Calculated properties

At the r²SCAN+rVV10 level, MgSn4Te5 [C2/m] shows a ΔH$_{f}$ of -0.41 eV atom⁻¹. According to r²SCAN+U, ZnIn$_{2}$CrF$_{6}$ [I4/mmm] has a ΔH$_{f}$ of -2.28 eV atom⁻¹. At the r2SCAN level, Rh$_{2}$Si$_{3}$Bi [R$\bar{3}$m] shows a ΔH$_{f}$ of -0.20 eV atom⁻¹. At the PBEsol level, PtCuSbS$_{2}$ [Cmc2$_{1}$] shows a ΔH$_{f}$ of -0.42 eV atom⁻¹. According to PET-MAD-S 1.6 (machine-learned potential), LaAsTe [Pnma] has a ΔH$_{f}$ of -1.50 eV atom⁻¹. According to PET-OMat-S (machine-learned potential), WMoSi3C5 [R3m] has a ΔH$_{f}$ of 0.18 eV atom⁻¹. At the PBEsol+D3 level, AgAuAl$_{2}$O$_{4}$ [P$\bar{6}$m2] shows a ΔH$_{f}$ of -2.13 eV atom⁻¹. At the MS0 level, CaYAu$_{2}$Ga$_{4}$ [Amm2] (remark: doubtful: it includes the strain energy of another functional's geometry) shows a ΔH$_{f}$ of -0.76 eV atom⁻¹. At the r2SCAN level, Sr$_{3}$Zn$_{4}$In$_{2}$ [C2/m] shows a ΔH$_{f}$ of -0.36 eV atom⁻¹. At the PBE0 level, NbMn2 [P63/mmc] shows a ΔH$_{f}$ of 0.13 eV atom⁻¹. In experiments on NbMn2 (P63/mmc), the formation enthalpy is -45.2 kJ/mol (at 298 K, by drop calorimetry). At the r2SCAN level, face-centered cubic Ni shows a ΔH$_{f}$ of 0.00 eV atom⁻¹. At the r2SCAN level, Cu2ZnGe2 [P3m1] shows a ΔH$_{f}$ of -0.03 eV atom⁻¹. At the r²SCAN+rVV10 level, a disordered solid solution of Pb$_{x}$Sr$_{1-x}$S (x = 0.491) [Fm$\bar{3}$m] shows a ΔH$_{f}$ of -1.59 eV atom⁻¹. According to r²SCAN+U, RaCo$_{2}$F$_{6}$ [P$\bar{3}$1m] has a ΔH$_{f}$ of -2.92 eV atom⁻¹. According to WC, CaCuSi$_{3}$ [I4mm] has a ΔH$_{f}$ of -0.34 eV atom⁻¹. At the r²SCAN+U level, AuNp(PO$_{4}$)$_{2}$ [P$\bar{1}$] shows a ΔH$_{f}$ of -2.33 eV atom⁻¹. At the optB88-vdW level, CsKMgSe$_{2}$ [I$\bar{4}$m2] shows a ΔH$_{f}$ of -1.10 eV atom⁻¹. According to r2SCAN, AuCu$_{2}$Zn [I$\bar{4}$m2] has a ΔH$_{f}$ of -0.12 eV atom⁻¹. At the RPA@r²SCAN level, 1T-GeS2 [P-3m1] shows a ΔH$_{f}$ of -0.39 eV atom⁻¹. When GeS2 (P21/c) is measured, the formation enthalpy is -125 kJ/mol (at 298 K, by fluorine bomb calorimetry). At the PBEsol level, Cu$_{4}$GaGe [Imma] shows a ΔH$_{f}$ of -0.05 eV atom⁻¹. At the r²SCAN+rVV10 level, K$_{6}$InP$_{3}$ [P1] shows a ΔH$_{f}$ of -0.49 eV atom⁻¹. At the r2SCAN level, Tm$_{5}$Ge$_{3}$C [P6$_{3}$/mcm] shows a ΔH$_{f}$ of -0.89 eV atom⁻¹. According to r²SCAN+rVV10, KLi$_{2}$YCl$_{6}$ [R3] has a ΔH$_{f}$ of -2.38 eV atom⁻¹. At the r2SCAN level, Sr$_{2}$ZnSi$_{2}$ [C2/m] shows a ΔH$_{f}$ of -0.46 eV atom⁻¹. At the r²SCAN+rVV10 level, BaSc2Se4 [Pnma] shows a ΔH$_{f}$ of -2.14 eV atom⁻¹. According to PBEsol, MAX-phase Cr$_{2}$GeC has a ΔH$_{f}$ of -0.16 eV atom⁻¹. At the r²SCAN+rVV10 level, Cs$_{2}$Rb$_{3}$Na$_{2}$Ag$_{8}$V$_{5}$O$_{20}$ [I222] shows a ΔH$_{f}$ of -1.81 eV atom⁻¹. At the r2SCAN level, Na2Hg2OsO6 [C2/m] shows a ΔH$_{f}$ of -1.08 eV atom⁻¹. At the r2SCAN level, a random alloy of Sc5Si1.5Ga1.5 [P63/mcm] shows a ΔH$_{f}$ of -0.70 eV atom⁻¹. At the r2SCAN level, Cu3MoO6 [R3c] shows a ΔH$_{f}$ of -1.23 eV atom⁻¹. At the PBEsol level, Ni$_{3}$Ga$_{2}$Al [Cmmm] shows a ΔH$_{f}$ of -0.50 eV atom⁻¹. At the r2SCAN level, CoCu$_{3}$Al$_{6}$ [P3m1] shows a ΔH$_{f}$ of -0.32 eV atom⁻¹.